{"formula": "Ca3Zr2O7", "sg": "Cmc2_1", "xc": "DFT (r2SCAN)", "bulk modulus B0 [GPa]": 144}
{"formula": "Ir3Te8", "sg": "R-3", "xc": "DFT (r2SCAN)", "magnetic moment per atom [μB per atom]": 0.00}
{"formula": "Mg2FeH6", "sg": "Fm-3m", "xc": "PET-OMat-S (machine-learned potential)", "cell volume per atom [Å³ per atom]": 7.3, "measured": "volume = 7.38 Å³/atom (diffraction)"}
{"formula": "AgInTe2", "sg": "I-42d", "xc": "r²SCAN+rVV10", "shear modulus [GPa]": 14, "Young's modulus of elasticity [GPa]": 37}
{"formula": "AgZn2GaTe4", "sg": "I-42m", "case": "holes", "xc": "HSE06+SOC", "peak τ-scaled power factor σS²/τ at 300 K [×10¹⁰ W/(m K² s)]": 5.6, "peak τ-scaled power factor σS²/τ at 600 K [×10¹⁰ W/(m K² s)]": 16, "peak τ-scaled power factor σS²/τ at 900 K [×10¹⁰ W/(m K² s)]": 30}
{"formula": "ScMnPt2", "sg": "Pmmm", "xc": "DFT (r2SCAN)", "D(EF) [per eV per atom]": 0.33}
{"formula": "Al5As3S3", "sg": "Pmm2", "case": "substitutional silicon on the aluminum site (Si(Al)), Wyckoff 1a (0, 0, 0), at the chemical potential limit that most favors the defect", "xc": "r²SCAN with HSE06 band edges", "charge-state +1 formation energy (EF at the VB maximum) [eV]": -0.71, "charge-state -1 formation energy (EF at the VB maximum) [eV]": 3.52}
{"formula": "Ta4CO", "sg": "C2/m", "xc": "DFT-PBEsol", "cell volume per atom [Å³ per atom]": 13.5}
{"formula": "RbPdH", "sg": "Cmcm", "xc": "DFT (r2SCAN)", "⟨q_Bader⟩(Rb) [e]": 0.76, "⟨q_Bader⟩(Pd) [e]": -0.43, "⟨q_Bader⟩(H) [e]": -0.33}
{"formula": "CdZn4O5", "sg": "I-4m2", "case": "Cd vacancy", "xc": "r²SCAN with HSE06 band edges", "remark": "further charges may be stable", "emission FWHM at 300 K for electron capture in charge state -1 [eV]": 0.35}
{"formula": "Ca2NiN2", "sg": "I4/mmm", "xc": "DFT (r2SCAN)", "Weiss constant θ [K]": -315}
{"formula": "ThAl4C4", "sg": "P4/n", "case": "elements: metals", "xc": "DFT (r2SCAN)", "lowest E_f (antisite pair) [eV]": 5.23}